{"formula": "α-gallium oxyhydroxide", "case": "start: HSE06", "xc": "GW (G0W0@HSE06)", "calculated Eg [eV]": 6.91, "experiment": "GaO(OH) (Pnma): band gap 4.9 eV (nanostructure, UV-vis absorption)"}
{"formula": "Ca2 Cd1 O6 W1", "sg": "#146", "xc": "B1WC", "calculated Eg [eV]": 4.58}
{"formula": "Fe5 Ni1 Pt6", "sg": "#65", "xc": "WC", "calculated Eg [eV]": 0.00}
{"formula": "As2 In2 Sr1", "sg": "#194", "xc": "r2SCAN0", "calculated Eg [eV]": 1.07}
{"formula": "Ca1 Cl6 Ge1 Na2", "sg": "#146", "case": "(0001) biaxial strain, ε = -0.75%", "xc": "HSE06 hybrid DFT", "calculated Eg [eV]": 5.07}
{"formula": "Ag1 F8 Ga1 Ni2(010) surface", "sg": "#65", "case": "t_film = 10.1 Å", "xc": "r2SCAN meta-GGA", "calculated Eg [eV]": 1.37}
{"formula": "C8H17N3O4S2", "sg": "#4", "xc": "r2SCAN+rVV10", "calculated Eg [eV]": 5.11}
{"formula": "Br14 Fe3 K6", "sg": "#1", "xc": "HSE06 hybrid DFT", "calculated Eg [eV]": 1.42}
{"formula": "Cd2 Ni1 O3", "sg": "#164", "case": "uudd state", "xc": "MS-PBEl", "calculated Eg [eV]": 0.00}
{"formula": "Mg2 Pd4 Y1 Zn1", "sg": "#166", "xc": "r2SCAN meta-GGA", "calculated Eg [eV]": 0.00}
{"formula": "Au1 Mg2 Sr1", "sg": "#63", "xc": "r2SCAN meta-GGA", "calculated Eg [eV]": 0.00}
{"formula": "Cl6 K1 Y1 Zn1", "sg": "#163", "xc": "HSE06 hybrid DFT", "calculated Eg [eV]": 5.99}
{"formula": "yttrium oxyselenide", "sg": "#164", "xc": "r2SCAN meta-GGA", "calculated Eg [eV]": 2.56}
{"formula": "Al1 Mg2 Pd1", "sg": "#194", "xc": "HSE06 hybrid DFT", "calculated Eg [eV]": 0.00}
{"formula": "CaWO4", "sg": "I41/a", "xc": "HSE06 hybrid DFT", "calculated Eg [eV]": 5.71}
{"formula": "Ag1 Cl8 Fe2 Sr1", "sg": "#12", "xc": "HSE06 hybrid DFT", "calculated Eg [eV]": 1.38}